(100) NaOsO3 surface (Pnma), 5.4 Å film / DFT-HSE06 / calculated band gap 0.00 eV [experiment: bulk NaOsO3 (Pnma): band gap = 0.1 eV (extrapolated to 0 K, by optical conductivity)]
Sc3Hf4Zr4 (P-1), V_Hf^× (next to 6 Hf, 1 Sc and 5 Zr), 44-atom cell, from the pure elements / DFT-PBEsol / defect formation energy 2.15 eV
Fm-3m ThSe(100) on R-3m Bi(01-12) / r²SCAN+rVV10 / work of separation 0.87 J/m² / shortest distance across 3.26 Å / contact potential -1.26 eV
IrAsP (P21/c), hole transport / r²SCAN with spin–orbit coupling (remark: The undoped crystal's own electrons and holes change the coefficient by 10 μV/K or more up to 10¹⁸ per cm³ at 900 K, and the second set's often at heavier doping and lower temperature too. Those values hang on the gap, and on giving electrons and holes the same relaxation time. r2SCAN usually makes a gap too narrow. HSE06 gives these bands a gap of 1.30 eV) / highest power factor over relaxation time (300 K) 15 ×10¹⁰ W/(m K² s) / highest power factor over relaxation time (600 K) 44 ×10¹⁰ W/(m K² s) / highest power factor over relaxation time (900 K) 71 ×10¹⁰ W/(m K² s)
Sr6Ca2N4Se (R3m), +1.6% biaxial strain in the (0001) plane / DFT-HSE06 / calculated smallest direct gap 0.824 eV / energy relative to the unstrained cell 3.217 meV/atom / mean in-plane stress, positive in tension 1.176 GPa
(111) PbBr2 surface (Fm-3m) / DFT-r2SCAN / surface energy 0.15 J/m²
ZnCd3Te4 (R3m) / DFT-r2SCAN (remark: doubtful) / mean electronic relative permittivity 7.664 / long-wavelength refractive index (mean over directions) 2.768
B2 LaMg (Pm-3m) / isotropic Eliashberg theory in r²SCAN / superconducting temperature by isotropic Eliashberg theory 1.7 K
CsKPuBr6 (Cc) / r²SCAN+U / electrons per atom (filled shells, Cs 5p) 6.0 / band centre from the valence band top (filled shells, Cs 5p) -6.51 eV / electrons per atom (filled shells, K 3p) 6.0 / band centre from the valence band top (filled shells, K 3p) -12.38 eV / electrons per atom (filled shells, Pu 6d) 2.3 / electrons per atom (filled shells, Pu 5f) 4.9
La3AgSnSe7 (P63), at 600 K / r²SCAN+rVV10 / lattice thermal conductivity 0.66 W/(m K) / isotopically pure lattice thermal conductivity 0.67 W/(m K) / lattice thermal conductivity in 100 nm grains 0.58 W/(m K) / lattice thermal diffusivity 0.43 mm²/s / isochoric heat capacity 1.55 MJ/(m³ K) / heat capacity weighted anharmonic linewidth percent of frequency 4.9
Ba4Ag3Ga (Pmm2) / DFT-r2SCAN / interband ε2 (3 eV) 6.3 / interband ε2 (5 eV) 3.6
Sr2Lu2O5 (Pbam), no spin / DFT-r2SCAN / volume 14.9 Å³ per atom
ZrVO4 (P2/c) / r²SCAN+U / volume 10.4 Å³ per atom
LaMg3In2 (C2/m) / DFT-r2SCAN / elastic constant (C11) 91.7 GPa / elastic constant (C12) 31.7 GPa / elastic constant (C13) 18.0 GPa / elastic constant (C22) 97.0 GPa / elastic constant (C23) 23.6 GPa / elastic constant (C33) 89.5 GPa
TaBO4 (I41/amd), interstitial Au / r²SCAN, against HSE06's band edges / defect's donor level, below the conduction-band bottom 1.02 eV / defect's acceptor level, above the valence-band top 4.26 eV / defect's deepest level, from the nearer band edge 1.79 eV
MgZr3Zn4 (I4/mmm) / DFT-r2SCAN / interband ε2 (0.5 eV) 53 / interband ε2 (0.75 eV) 36 / interband ε2 (1 eV) 28 / interband ε2 (1.25 eV) 28 / interband ε2 (1.5 eV) 24 / interband ε2 (2 eV) 22
MnPSe3 (R-3), at 600 K / r²SCAN+rVV10 / lattice thermal conductivity (a) 2.0 W/(m K) / lattice thermal conductivity (b) 2.0 W/(m K) / lattice thermal conductivity (c) 0.49 W/(m K)
TiZr2Al (I4/mmm) / PET-MAD-S 1.6 (machine-learned potential) / lowest optical phonon at the zone centre (negative if imaginary) 101.5 cm⁻¹
Pb (Fm-3m) / HSEsol / Debye temperature 120 K [experiment: Debye temperature = 86 K (bulk metal)]
C10H16Cl6 (C2/c) / r²SCAN with spin–orbit coupling / valence spin splitting 0.00 meV / valence spin splitting coefficient α 0.00 eV Å / conduction spin splitting 0.00 meV / conduction spin splitting coefficient α 0.00 eV Å
CrIr7 (Fm-3m) / PBEsol+DMFT / largest lasting moment of a d shell in the paramagnet 1.286 μB / largest instantaneous moment of a d shell 2.419 μB / mass enhancement of the quasiparticles 1.551
CuInW2O8 (C2/c), V_Cu, in the growth that favours it most / r²SCAN with HSE06 band edges / formation energy with Fermi level in mid gap -0.29 eV
Li3BaSr2BiSb2 (Amm2) / r²SCAN+rVV10 / field gradient Vzz (Ba) 9.64 ×10²¹ V/m² / field gradient's asymmetry (Ba) 0.01 / quadrupole coupling size (Ba) 55.0 MHz / highest NQR line (Ba) 27.5 MHz / field gradient Vzz (Sr) 5.44 ×10²¹ V/m² / field gradient's asymmetry (Sr) 0.04
PdSe (P42/mmc) / DFT-r2SCAN / electrons per atom (filled shells, Pd 4d) 9.0 / band centre from the Fermi level (filled shells, Pd 4d) -2.33 eV / electrons per atom (filled shells, Se 4p) 4.4 / band centre from the Fermi level (filled shells, Se 4p) -3.23 eV